Crystal  Symmetry  System  Functional  Remark  Result  expt.
rhombohedral In6 O12 W1  R-3  O vacancy, site 18f at 0.02 0.18 0.88  DD-RSH-CAM  further charges may be stable  trap level Et − Ev (+1/+2) 3.96 eV; trap depth Ec − Et (+1/+2) 0.73 eV; trap level Et − Ev (0/+1) 4.47 eV; trap depth Ec − Et (0/+1) 0.22 eV  -
monoclinic F11 O1 V3  P2_1  -  r2SCAN+U+rVV10  -  ρ 3.45 g/cm^3  -
orthorhombic Cu1 Mg1 Sr6  Amm2  -  r2SCAN  -  ρλ product along the least favorable axis 44.2 ×10⁻¹⁶ Ω m²  -
hexagonal Mg1 Pb1 Se1 Te1  P6_3mc  -  HSE06  -  calculated bandgap energy 1.73 eV  -
interface of CdS1−xTex (x = 0.25) with AlAs1−xSbx (x = 0.8125) on a (110) AlAs0.1875Sb0.8125 substrate  -  -  HSE06 with spin–orbit coupling  this method failed a lab check: barrier for electrons  CBO (AlAs0.1875Sb0.8125 relative to CdS0.75Te0.25) 1.110 eV  -
rhombohedral Cl1 H1 Pa1  R-3m  -  r2SCAN+rVV10  -  N(EF) with SOC 0.72 per eV per atom  -
cubic Hf1 S2  Fd-3m  -  r2SCAN with spin–orbit coupling  The undoped crystal's own electrons and holes change the coefficient by 10 μV/K or more up to 10¹⁸ per cm³ at 900 K, and the second set's often at heavier doping and lower temperature too. Those values hang on the gap, and on giving electrons and holes the same relaxation time. r2SCAN usually makes a gap too narrow. HSE06 gives these bands a gap of 1.37 eV  S (undoped, 600 K) -378 uV/K; S (undoped, 900 K) -259 uV/K  -
rhombohedral Co13 Fe4 Y2  R3m  -  r2SCAN  -  V/N 12.9 Å³/atom  -
tetragonal Ag2 Al1 In1 Se4  I-4  Se-site N  HSE06  -  trap level Et − Ev (-1/0) 0.27 eV; trap depth Ec − Et (-1/0) 1.33 eV  -
tetragonal Fe1 Ni1 Zn2  P4/mmm  -  vdW-DF  -  E_f -0.14 eV per atom  -
tetragonal Al1 O6 Pt1 Ta1  P4_2nm  -  r2SCAN  -  averaged LO-phonon energy ELO 75 meV  -
glassy 67SiO2–13.6Al2O3–19.3BaO (mol%)  -  -  r2SCAN+rVV10  a learned potential made the glass  phonon heat capacity Cv(500 K) in the harmonic approximation 0.747 J/g·K; phonon heat capacity Cv(600 K) in the harmonic approximation 0.790 J/g·K  -
tetragonal In1 Mn1 Rh2  P4/mmm  -  r2SCAN  -  g(EF) 0.38 per eV per atom  -
monoclinic K2 O9 Ti4  C2/m  -  HSE06  -  calculated smallest valence-to-conduction band separation at the same k-point 4.88 eV  band gap 3.54 eV (optical absorption edge)
monoclinic Ir1 Sb1 Sc4  P2_1/m  -  r2SCAN  -  Sc–Ir nearest-neighbor distance 2.67 Å; Sc–Sb nearest-neighbor distance 2.95 Å  -
triclinic C21H16N2  P-1  -  r2SCAN+rVV10  -  formation energy relative to the convex hull 196 meV atom⁻¹; cohesive energy per atom 5.32 eV per atom; ρ 1.35 g/cm^3  -
orthorhombic Ba1 Mg2 O3  Immm  -  HSE06  -  calculated bandgap energy 4.71 eV  -
tetragonal C1 F1 Sc2  P4/mmm  -  G₀W₀@r2SCAN  -  G0W0 quasiparticle lifetime of electrons 2 eV above the Fermi level 3.0 fs; hot-electron inelastic mean free path at 2 eV calculated with G0W0 1.0 nm; hot-electron inelastic mean free path at 5 eV calculated with G0W0 0.3 nm; G0W0 hole lifetime at 2 eV 8.7 fs; hole λ_inel (2 eV, G₀W₀) 3.2 nm  -
monoclinic F3 O5 V3  Cc  -  r2SCAN+U  -  stiffness coefficient c11 138 GPa; stiffness coefficient c12 21.5 GPa; stiffness coefficient c13 34.0 GPa; stiffness coefficient c22 85.0 GPa; stiffness coefficient c23 28.1 GPa; stiffness coefficient c33 144 GPa  -
trigonal Ho1 Li3 Sb2  P-3m1  Sb-site Sn, in the growth that favours it most  r2SCAN with HSE06 band edges  further charges may be stable  defect formation energy ΔHD,q (q = -1, EF = EV) 0.12 eV  -
double perovskite Cs2NaScCl6  Fm-3m  -  PBEsol  -  V/N 28.3 Å³/atom  -
hexagonal Ca1 Cu1 P1  P6_3/mmc  n-type conduction  HSE06 with spin–orbit coupling  -  thermoelectric power at 900 K and a carrier density of 1e+18 cm⁻³ 111 uV/K; thermoelectric power at 900 K and a carrier density of 1e+19 cm⁻³ -16 uV/K; thermoelectric power at 900 K and a carrier density of 1e+20 cm⁻³ -339 uV/K; thermoelectric power at 900 K and a carrier density of 1e+21 cm⁻³ -184 uV/K  -
monoclinic Hf1 Mo2 Nb6  C2/m  -  r2SCAN+DMFT at 600 K with a fixed double counting  -  magnetic-ion contribution to the states at the poorer edge of the DMFT gap (0 if there is no gap or a wide band sets it) 0.00 %  -
monoclinic Cd3 I3 P1  Pm  -  r2SCANh  -  optical permittivity ε_opt 4.87; min ω_opt(Γ) 24 cm^-1; ω_max(Γ) with LO–TO splitting 354 cm^-1  -
orthorhombic B1 Ir1 Ta1  Pmma  -  r2SCAN  -  E_f -0.68 eV per atom  -
tetragonal Ca2 Ge4 Ir3 Pd1  P-4m2  -  r2SCAN  -  shear modulus of elasticity 30.3 GPa; Young's modulus E 84.5 GPa; lateral contraction ratio ν 0.40; ρ 9.64 g/cm^3; bulk modulus under hydrostatic loading 133 GPa; universal elastic anisotropy (AU) 0.54  -
tetragonal Ga2 Mn1 Ti1  P4/mmm  -  r2SCAN  -  magnitude of the Mn quadrupole coupling constant 24.7 MHz; highest pure quadrupole resonance frequency of manganese 7.40 MHz; EFG Vzz (Ga) -6.25 ×10²¹ V/m²; asymmetry parameter of the electric field gradient at Ga 0.75; magnitude of the Ga quadrupole coupling constant 25.8 MHz; highest pure quadrupole resonance frequency of gallium 14.1 MHz  -
cubic F8 Ra1 Sr3  Pm-3m  -  r2SCAN  -  Sr–F nearest-neighbor distance 2.54 Å; Ra–F nearest-neighbor distance 2.68 Å  -
O1 Zn1  -  Zn-site Li next to Zn-site Mg  PBE0  Li_Zn probably holds its hole too weakly here  binding energy Eb for (Li_Zn–Mg_Zn)[-1] formed from Li_Zn[-1] + Mg_Zn[0] (isolated defects minus complex) -0.01 eV  -
monoclinic B1 Bi1 S4 Sn1  P2_1  -  HSE06  -  calculated smallest valence-to-conduction band separation at the same k-point 2.22 eV; calculated Eg (with SOC) 1.86 eV; calculated Eg^dir (with SOC) 1.89 eV  -
orthorhombic As1 La1 S3  Pna2_1  -  r2SCAN  -  EFG Vzz (La) -6.68 ×10²¹ V/m²; asymmetry parameter of the electric field gradient at La 0.41; magnitude of the La quadrupole coupling constant 33.3 MHz; highest pure quadrupole resonance frequency of lanthanum 7.01 MHz; EFG Vzz (As) -12.2 ×10²¹ V/m²; asymmetry parameter of the electric field gradient at As 0.24  -
rhombohedral Cd1 O6 Sn1 Tl2  R3  -  r2SCAN  -  V/N 13.6 Å³/atom  -